Simulation summary

crystal, space group, system, theory, remark, result, observed
NiSnSi2O7, No. 5, -, r2SCAN+U, -, magnetic moment 0.0 μB per atom, -
Ti6Ni5Ga, No. 2, -, r2SCAN, -, nearest neighbours (Ti–Ni) 2.38 Å; nearest neighbours (Ti–Ga) 2.65 Å, -
monolayer SnO on Zn(0001), -, -, r2SCAN+rVV10, -, unrelaxed work of separation 0.421 J/m²; spacing 3.16 Å; work function of the contact 4.31 eV; change of vacuum level on adding the sheet -0.573 eV, -
SrCaZn3, No. 63, -, r2SCAN, "metallic, and in good metals electrons carry most of the heat", electronic thermal conductivity by Wiedemann Franz at 300 K 26 W/(m K); bulk over shear modulus 2.42; longitudinal sound speed 3.68 km/s; transverse sound speed 1.90 km/s; mean sound speed 2.13 km/s; Debye temperature 215 K; minimum lattice thermal conductivity 0.48 W/(m K), -
kagome-staircase Ni3V2O8, -, -, revPBE+D3, D3 may have made this false, spin moment of Ni 1.48 μB, "ordered moment = 2.4 μB (single crystal, for Ni, 0.1 K, single-crystal neutron diffraction)"
LaSnSb2, No. 129, -, r2SCAN+rVV10, -, wavelength (dip in reflectance) 520 nm; reflectance (dip in reflectance) 55 %, -
MgCdZn2Te4, No. 160, "neutral Va_Mg, 32-atom cell, from the pure elements", r2SCAN, -, formation energy 3.9 eV, -
(20-1)-oriented Sr2Cu(AsO4)2 surface, No. 12, terminated by Sr over O, r2SCAN, -, moment within spheres of topmost atoms (Cu) 0.68 μB, -
InSnBi, No. 194, -, r2SCAN+rVV10, -, magnetic moment 0.0 μB per atom, -
SrS2O7, No. 2, -, r2SCAN + SOC, -, valence spin splitting 0.00 meV; valence spin splitting coefficient α 0.00 eV Å; conduction spin splitting 0.00 meV; conduction spin splitting coefficient α 0.00 eV Å, -
GaAl2Te3, No. 12, -, HSE06, -, calculated least direct gap 2.08 eV, -
CsYZnSe3, Cmcm, electrons, r2SCAN + SOC, -, Seebeck coefficient at 600 K (doping 1e+18 per cm³) -598 μV/K; Seebeck coefficient at 600 K (doping 1e+19 per cm³) -400 μV/K; Seebeck coefficient at 600 K (doping 1e+20 per cm³) -210 μV/K; Seebeck coefficient at 600 K (doping 1e+21 per cm³) -69 μV/K, -
PbMgSeTe, No. 160, -, r2SCAN, -, volume 28 Å³ per atom, -
Mg7SiN6, No. 72, -, r2SCAN, -, "rms displacement at 298 K (N, a) 0.067 Å; rms displacement at 298 K (N, b) 0.071 Å; rms displacement at 298 K (N, c) 0.081 Å", -
VO, No. 59, at 300 K, r2SCAN+U, -, frequency below which heat is carried in 100 nm grains (50%) 170 cm-1; frequency below which heat is carried in 100 nm grains (90%) 276 cm-1, -
LiGaP2Se6, No. 163, -, r2SCAN+rVV10, -, calculated band gap 1.3 eV, -
Zr3TiZn2, No. 65, -, r2SCAN, -, mean Bader charge (Zr) 0.77 e; mean Bader charge (Ti) 0.24 e; mean Bader charge (Zn) -1.28 e, -
BaSrAs2, P-62m, -, r2SCAN+rVV10 shifted to the HSE06 gap, -, refractive index at long wavelengths 2.77; electronic permittivity 7.66; refractive index at 589 nm 3.53; birefringence at long wavelengths 0.641; birefringence at 589 nm 1.668; onset of direct absorption at 1 per μm 1.72 eV, -
GaZr2(PO4)3, R-3c, -, r2SCAN, -, energy above hull 44 meV/atom; cohesive energy 6.03 eV/atom; density 3.35 g/cm³, -
CrCoPt2, No. 139, -, r2SCAN, -, field gradient Vzz (Cr) 3.76 ×10²¹ V/m²; field gradient's asymmetry (Cr) 0.41; quadrupole coupling size (Cr) 13.6 MHz; highest NQR line (Cr) 7.01 MHz; field gradient Vzz (Co) 4.28 ×10²¹ V/m², -
Zr2Pt2Ga, C2/c, -, r2SCAN, -, quadrupole coupling size (Ga) 8.26 MHz; highest NQR line (Ga) 4.28 MHz, -
TiRhIrGe, No. 119, -, r2SCAN, -, field gradient Vzz (Ti) -2.58 ×10²¹ V/m²; field gradient's asymmetry (Ti) 0.00; quadrupole coupling size (Ti) 15.4 MHz; highest NQR line (Ti) 3.30 MHz; field gradient's asymmetry (Rh) 0.00, -
In8Pb2AsP3, No. 6, -, PBEsol+D3(BJ), -, density of states within about 0.4 eV of the Fermi level 0.333 states/eV per atom, -
Cs3Ba2PaS6, No. 12, -, r2SCAN+rVV10 shifted to the HSE06 gap, -, refractive index at long wavelengths 2.06; electronic permittivity 4.23; refractive index at 589 nm 2.14; birefringence at long wavelengths 0.036; birefringence at 589 nm 0.044; Abbe number 15, -